We ran r²SCAN+rVV10 with independent particles and HSE06's gap on Cs2Pb2O3 [R-3m] (gap: HSE06, wavelength: 589, thickness: 500) and found that its high-frequency dielectric constant ε_∞ in the independent-particle approximation is 4.48.
We ran EAM (force field) on TiMo [Pm-3m, cubic] and found that its volume per atom is 16.4 Å³ per atom.
When RbMnF6 [P-1, triclinic] is calculated with DFT-r2SCAN, the E_form is -2.52 eV/atom.
When CsLiMn2Sb2 [P4mm] is calculated with r²SCAN+rVV10, the E_form is -0.49 eV/atom.
We ran DFT-PBEsol on Ga3Al4P2As5 [Cm, monoclinic] (ε_biax = -2% in the (010) plane) and found that its calculated direct gap E_g,dir is 1.387 eV.
When AlB2N3 [Cmc2_1, orthorhombic] is calculated with r²SCAN+D3(BJ), the directionally averaged hole effective mass (harmonic mean) is 0.672 m0 and the excess enthalpy over a mechanical mixture of P63mc AlN and P63mc BN is 159.6 meV atom⁻¹.
When SrPo(BO3)2 [R-3, rhombohedral] is calculated with r²SCAN+rVV10, the volume per atom is 13.0 Å³ per atom.
When ZnInAlS4 [I-4, tetragonal] is calculated with an optimally tuned hybrid (PBE-based), the optimally tuned α_SR is 31.7 % and the spread of the WF selected for tuning is 1.95 Å².
When EuMgPtSn [F-43m, cubic] is calculated with DFT-PBE, the net magnetic moment μ is 0.00 μB per atom.
We ran DFT-r2SCAN on Eu6N3Br2F [P-3m1, trigonal] and found that its E_form is -1.80 eV/atom.
When four-coordinate vacancy next to La in HfO2 (Δμ(O) = −3 eV) is calculated with r²SCAN (Freysoldt) (remark: Fermi level 2 eV below the conduction edge), the energy cost of forming the defect is 3.98 eV.
When CsTaNF3 [P-62m, hexagonal] is calculated with r²SCAN+rVV10, the crystallographic density D_x is 5.96 g/cm3, the E_hull (compound itself excluded from the hull) is 241 meV atom⁻¹ and the atomisation energy per atom is 5.41 eV/atom.
We ran DFT-r2SCAN on Mo2C [Pbcn] and found that its incompressibility is 308 GPa. Measurements on it find a bulk modulus of 307 GPa (by high-pressure x-ray diffraction).
When CsCuO [Pnma, orthorhombic] is calculated with DFT-r2SCAN, the net magnetic moment μ is 0.00 μB per atom.
When Sr2PdO3 [Immm, orthorhombic] is calculated with DFT-HSE06, the calculated E_g^dir is 2.29 eV.
When Ba3AlS4I [Ima2, orthorhombic] is calculated with r²SCAN+rVV10, the E_form is -2.06 eV/atom.